Calculated properties

Calculations on ZnTe (P6422) (at 4 GPa) with TASK yield a computed E_gap of 1.58 eV. In the lab, ZnTe (F-43m) at ambient pressure shows a band gap of 2.26 eV.
With r2SCAN+rVV10, we obtain for Cu2P8Se3I2 (Pbcm) a hole DOS mass mdh of 6.1 m0, a VB effective density of states at 300 K of 3.8e+20 per cm³ and an energy offset between the first and second valence bands of 0.00 eV.
With DFT-r2SCAN, we obtain for LaY3Sc4O12 (Pm) a phononic thermal conductivity κph parallel to the crystallographic a axis at 300 K from the BTE at the r2SCAN level of 3.01 W/(m·K), a κL along b at 300 K (r2SCAN, phonon BTE) of 2.84 W/(m·K), a lattice thermal conductivity along [001] at 300 K obtained by solving the BTE with r2SCAN force constants of 3.13 W/(m·K), a cutoff MFP giving half of the total lattice thermal conductivity at 300 K by the BTE with the r2SCAN meta-GGA of 35.1 nm, a directionally averaged lattice thermal conductivity κl at 300 K for a monoisotopic composition (Peierls–Boltzmann equation, r2SCAN) of 2.99 W/(m·K) and a Γ_4ph/Γ_total of heat-carrying phonons at 300 K (r2SCAN, BTE) of 13.1 %.
Calculations on InSiS3 (P-31m) (T/K = 600) with r2SCAN+rVV10 yield an ω at 50% κph accumulation (100 nm grains) of 43 1/cm and an ω at 90% κph accumulation (100 nm grains) of 118 1/cm.
Calculations on ordered Sn0.8Ge0.2Se (I4) with HSE06 + spin-orbit coupling yield a Seebeck coefficient S of the undoped material at 300 K of -77 uV/K, a Seebeck coefficient S of the undoped material at 600 K of -30 uV/K and a Seebeck coefficient S of the undoped material at 900 K of -3 uV/K.
With DFT-r2SCAN, we obtain for a (001)-oriented surface of LaRh2Si2 (I4/mmm) (outermost layer a half-occupied layer of La, subsurface Si) a surface energy σ of 1.43 J/m².
Calculations on CaCeInCl6 (P-31c) with r2SCAN+U yield a magnetic moment on the cerium atom of 0.99 μB.
With r2SCAN+rVV10, we obtain for K3Ce2AcSe6 (C2/m) an Ac 5f electron count per atom (filled states) of 0.4, an occupied Ac 5f band center relative to the valence band maximum of -2.29 eV, a Se 4p electron count per atom (filled states) of 4.8 and an occupied Se 4p band center relative to the valence band maximum of -2.53 eV.
Calculations on negative charge carriers (e⁻) in AsSe2 (C2/m) with r2SCAN + spin-orbit coupling (remark: The undoped crystal's own electrons and holes change the coefficient by 10 μV/K or more up to 10¹⁹ per cm³ at 900 K, and the second set's often at heavier doping and lower temperature too. Those values hang on the gap, and on giving electrons and holes the same relaxation time. r2SCAN usually makes a gap too narrow. HSE06 gives these bands a gap of 1.06 eV) yield a peak τ-scaled power factor σS²/τ at 300 K of 19 ×10¹⁰ W/(m K² s), a peak τ-scaled power factor σS²/τ at 600 K of 46 ×10¹⁰ W/(m K² s) and a peak τ-scaled power factor σS²/τ at 900 K of 67 ×10¹⁰ W/(m K² s).
Calculations on a (01-13)-oriented surface of Ge2Sb2Se5 (P-3m1) (outermost layer GeSbSe2, subsurface Se, from the bulk band edges) with r2SCAN+rVV10 yield a surface IP of 4.42 eV.
With DFT-r2SCAN, we obtain for Li2MgO2 (P-3m1) a density ρ of 2.77 g/cc, a formation energy ΔEcp relative to the most competing phases of 31 meV atom⁻¹ and a cohesive energy of the solid of 4.45 eV/atom.
With DFT-r2SCAN, we obtain for Hf4GaSi3 (Pmm2) a 5d-projected local density of states at the Fermi level per eV per hafnium atom of 0.56, a 4s-projected local density of states at the Fermi level per eV per gallium atom of 0.006, a 4p-projected local density of states at the Fermi level per eV per gallium atom of 0.10 and a 3p-projected local density of states at the Fermi level per eV per silicon atom of 0.078.
With DFT-r2SCAN, we obtain for MgZr(BO3)2 (R-3) a ΔEf of -3.04 eV/atom.
With mBEEF, we obtain for Sr2MgZnP2F2 (P-4m2) (1 + 1 superlattice) a V/N of 19.3 A^3/atom.
With r2SCAN+U+rVV10, we obtain for TlVF2 (R-3m) a DOS at EF with SOC of 0.19 per eV per atom.
With r2SCAN+U, we obtain for LiCrAs2O7 (C2) an electron effective mass m* of 2.00 m0.
Calculations on chalcopyrite silver gallium telluride with DFT-r2SCAN yield a bulk modulus of 46 GPa. When it is measured, the bulk modulus is 41.2 GPa (by x-ray diffraction under pressure, on a powder).
Calculations on Tl3TeBr (C2/m) (+1.5% biaxial strain in the (100) plane) with SevenNet-l3i5 (machine-learned potential) yield a lowest ω_opt(Γ) (< 0 if imaginary) of 14.40 1/cm.
Calculations on ordered Sr1.5Ca0.5Ge (Ibam) with DFT-r2SCAN yield an ωLO,max of 207 1/cm.
With r2SCAN+U shifted to the HSE06 gap, we obtain for LiAgMoCl6 (P-31c) an ordinary refractive index at 589 nm of 2.23 and a refractive index at 589 nm for light polarized along c of 2.31.
With DFT-r2SCAN, we obtain for MgRhPt (Imma) a bulk modulus of 172 GPa.
Calculations on AgCoZnGa (F-43m) (on the lattice of IrCoZnGa) with DFT-HSE06 yield a computed E_gap of 0.00 eV.
With DFT-r2SCAN, we obtain for K3AuSn4 (Pmmn) a V/N of 36.3 A^3/atom.
With r2SCAN + spin-orbit coupling, we obtain for free holes in Sr6Si2NF (Fm-3m) (remark: The undoped crystal's own electrons and holes change the coefficient by 10 μV/K or more up to 10¹⁹ per cm³ at 600 K and up to 10¹⁹ at 900 K, and the second set's often at heavier doping and lower temperature too. Those values hang on the gap, and on giving electrons and holes the same relaxation time. r2SCAN usually makes a gap too narrow. HSE06 gives these bands a gap of 0.38 eV) a Seebeck coefficient at 600 K and a carrier concentration of 1e+18 cm⁻³ of 118 uV/K, a Seebeck coefficient at 600 K and a carrier concentration of 1e+19 cm⁻³ of 244 uV/K, a Seebeck coefficient at 600 K and a carrier concentration of 1e+20 cm⁻³ of 114 uV/K and a Seebeck coefficient at 600 K and a carrier concentration of 1e+21 cm⁻³ of 41 uV/K.
With r2SCAN with HSE06 band edges, we obtain for the point defect Va_Mg in double perovskite calcium magnesium tungstate (Δμ at the growth limit of lowest defect ΔHf) (remark: further charges may be stable) a defect formation energy at mid-gap of 2.09 eV.
With r2SCAN and r2SCAN+rVV10, we obtain for BaCu2SnSeS3 (P1) (remark: signs depend on the cell's orientation) an ionic part of the EO coefficient r22 of 1.28 pm/V, an ionic part of the EO coefficient r43 of -0.76 pm/V, an ionic part of the EO coefficient r32 of -1.64 pm/V, an ionic part of the EO coefficient r11 of -1.00 pm/V, an ionic part of the EO coefficient r21 of 0.12 pm/V and an ionic part of the EO coefficient r62 of 0.72 pm/V.
Calculations on NaAgAl2S4 (I-4) (ε_biax = +2% in the (001) plane, all other strains zero) with DFT-r2SCAN yield a computed direct gap Eg,dir of 3.048 eV.
With DFT-r2SCAN, we obtain for silver vanadium phosphorus oxide (C2/m) a ΔEf of -1.82 eV/atom.
Calculations on MnGa2Al6 (P-62m) (+1% uniaxial strain along [0001]) with mBEEF yield a V/N of 15.5 A^3/atom.
Calculations on Ra2NiCl6 (Fm-3m) with r2SCAN+U+rVV10 yield an electric field gradient Vzz at Ra of 0.006 ×10²¹ V/m², an electric field gradient Vzz at Ni of -0.038 ×10²¹ V/m², a Ni-site field-gradient asymmetry parameter of 0.00, an absolute value of eQV_zz/h at the nickel nucleus of 0.150 MHz, a Ni NQR frequency ν_NQR (highest line) of 0.075 MHz and an electric field gradient Vzz at Cl of 3.07 ×10²¹ V/m².
Calculations on In2TeSe2 (I41md) (T/K = 600) with r2SCAN+rVV10 yield an intragranular κ_lat along the a axis (grain size 100 nm) of 0.46 W/(m·K), a lattice contribution to the thermal conductivity along b within one grain of size 100 nm of 0.46 W/(m·K) and a κL along c in a single 100 nm grain of 0.40 W/(m·K).
With r2SCAN + spin-orbit coupling, we obtain for free holes in Ca2Ag3TaO6 (C2/m) a Seebeck coefficient at 300 K and a carrier concentration of 1e+18 cm⁻³ of 793 uV/K, a Seebeck coefficient at 300 K and a carrier concentration of 1e+19 cm⁻³ of 595 uV/K, a Seebeck coefficient at 300 K and a carrier concentration of 1e+20 cm⁻³ of 397 uV/K and a Seebeck coefficient at 300 K and a carrier concentration of 1e+21 cm⁻³ of 200 uV/K.